First-principles data

compound	symmetry	case	theory	remark	result	measured
Ag₆SeSCl₂	P1	-	r2SCAN+SOC	-	spin splitting of the valence band 25 meV; spin splitting of the conduction band 0.00 meV; coefficient α of the linear-in-k spin splitting in the conduction band 0.09 eV Å	-
KNaCa₂Cl₂Br₄	Amm2	-	PBEsol	-	static dielectric constant κ 8	-
Fe₂Rh₉Zn	P4/mmm	-	r2SCAN	-	formation energy from the elements -0.1 eV/atom	-
Rb₅GeP₃	Pnma	-	r2SCAN+rVV10	-	atomic volume 32 Å³/atom	volume = 33.04 Å³/atom (diffraction)
B2 CoGa	Pm3̄m	under biaxial strain of +1% in the (111) plane	GW (G₀W₀@PBEsol)	-	calculated electronic band gap 0.0 eV	-
Ce₂N₂H	P3̄m1	-	r2SCAN	-	spontaneous magnetization 0.15 T; spin polarization ratio at the Fermi level 100 %	-
ScSiTe₃	P3̄1m	-	HSE06+D3(BJ)	-	bulk modulus B 34 GPa	-
Ba2SiSe5	Cm	-	r2SCAN and r2SCAN+rVV10	signs depend on the cell's orientation	ionic contribution to the clamped EO tensor element r33 -5.05 pm/V; ionic contribution to the clamped EO tensor element r11 2.51 pm/V; ionic contribution to the clamped EO tensor element r21 1.18 pm/V; ionic contribution to the clamped EO tensor element r62 0.91 pm/V; ionic contribution to the clamped EO tensor element r13 1.10 pm/V; ionic contribution to the clamped EO tensor element r42 -2.15 pm/V	-
α-Al2O3	R-3c	-	a photodiode's simulation (drift-diffusion, with HSE06's gap and AMSET on r2SCAN's bands)	-	η × f_3dB 0.00 GHz; QE (λ = 193 nm) 0.00 %	-
Rb₃Rh₂Br₉	P6₃/mmc	at a temperature of 300 K	r2SCAN+rVV10	-	κL 0.36 W m⁻¹ K⁻¹; κL (isotopically pure) 0.36 W m⁻¹ K⁻¹; κL at 100 nm grain size 0.33 W m⁻¹ K⁻¹; thermal diffusivity of the lattice 0.27 mm²/s; isochoric volumetric heat capacity 1.33 MJ/(m³ K); heat-capacity-weighted mean anharmonic linewidth relative to frequency (%) 6.3	-
BiSb₃Se₄Te₂	Pm	-	LDA	doubtful: the gap is so narrow that the bands may be crossed or inverted	calculated electronic band gap 0.1 eV	-
BaRh4Bi12	Im-3	-	r2SCAN+rVV10	-	N(EF) with SOC 0.58 per eV per atom	-
BaGe₂P₂	P4₂mc	-	HSE06+SOC	-	σa/τ (undoped, 600 K) 2.7e-05 ×10¹⁸ per Ω m s; σa/τ (undoped, 900 K) 0.0030 ×10¹⁸ per Ω m s; undoped electrical conductivity over relaxation time along the c axis at 600 K 2e-05 ×10¹⁸ per Ω m s; undoped electrical conductivity over relaxation time along the c axis at 900 K 0.0019 ×10¹⁸ per Ω m s	-
Mn2Am3Sb3O14	R-3m	-	r2SCAN+U	-	average partial charge on manganese by Bader partitioning 1.56 e; average partial charge on americium by Bader partitioning 2.12 e; average partial charge on antimony by Bader partitioning 3.07 e; average partial charge on oxygen by Bader partitioning -1.34 e	-
Pb3Y2Sn3S12	Pmc21	-	r2SCAN shifted to the HSE06 gap	-	index of refraction for a-polarized light (589 nm) 3.17; real part of the refractive index for E ∥ b at 589 nm 3.31; index of refraction along c at a wavelength of 589 nm 3.34	-
amorphous B70Si16Al14 oxide	-	-	r2SCAN+rVV10	a learned potential made the glass; the cells have voids; this method failed its lab check; its conductivities tend to be low	κ at 300 K in the Allen-Feldman model 0.665 W m⁻¹ K⁻¹; α(300 K) 0.391 mm²/s	-
HfZr₂TiPt₄	Cm	-	r2SCAN	-	magnetic moment 0.0 μB/atom	-
Hf₂TiN₃	P6₃/mmc	-	r2SCAN	-	rigidity modulus 157.1 GPa; elastic modulus 394 GPa	-
RuIrO4	I41md	-	r2SCAN	may be too low, without LO-TO splitting	maximum phonon wavenumber 738 cm^-1	-
LaCuAl₃	I4̄m2	-	r2SCAN	-	mean ε2 over 800–2500 nm (interband only, no Drude term) 27	-
TaPbP	P4/nmm	-	SG4	-	electronic DOS in a window of about ±0.2 eV centered on the Fermi energy 0.444 states/eV per atom	-
CaRhP	P6₃/mmc	-	mTASK	-	electronic DOS in a window of about ±0.2 eV centered on the Fermi energy 0.564 states/eV per atom	-
ReTc2Se4	P1	-	r2SCAN	-	⟨V_Bader⟩(Re) 14.6 Å^3; ⟨V_Bader⟩(Tc) 13.8 Å^3; ⟨V_Bader⟩(Se) 26.7 Å^3	-
SnSO4	P-1	-	r2SCAN+rVV10	-	C11 59.0 GPa; C12 16.6 GPa; C13 11.4 GPa; C22 48.0 GPa; C23 19.8 GPa; C33 75.5 GPa	-
SrCo₂O₃	Cmmm	shear strain of +3.38% between the [001] and [010] directions	HSE03	doubtful	magnetic moment 0.6 μB/atom	-
tetragonal yttrium digermanate	-	n-type carriers	r2SCAN+SOC	-	Seebeck coefficient at 900 K and a carrier concentration of 1e+18 cm⁻³ -544 μV/K; Seebeck coefficient at 900 K and a carrier concentration of 1e+19 cm⁻³ -348 μV/K; Seebeck coefficient at 900 K and a carrier concentration of 1e+20 cm⁻³ -166 μV/K	-
Zr₂N₂O	C2/m	under biaxial strain of +2% in the (100) plane	MACE-MPA-0 (machine-learned potential)	-	strain energy 9.310 meV atom⁻¹; avg. in-plane stress (+ = tension) 5.578 GPa	-
Er₂Ni₁₂As₇	P6̄	-	r2SCAN	-	N(EF) 0.52 per eV per atom	-
NiMo₃Te₃	C2/m	double counting: fixed, bands: r2scan, kelvin: 600	r2SCAN+DMFT at 600 K with a fixed double counting	-	magnetic-ion PDOS normalized to the total DOS at the poorer DMFT gap edge (0 when the gap is absent or determined by a wide band) 0.00 %	-
Y4Pd3Pt	Pm	-	r2SCAN	-	worst-axis resistivity scaling figure of merit ρ0 × λ 23.5 ×10⁻¹⁶ Ω m²	-
Ca5In2Sb6	Pbam	-	r2SCAN+rVV10	-	C11 75.1 GPa; C12 20.5 GPa; C13 19.3 GPa; C22 72.5 GPa; C23 28.4 GPa; C33 88.8 GPa	-
BaAgAmS₃	C2/m	-	r2SCAN+rVV10	-	calculated electronic band gap 0.0 eV	-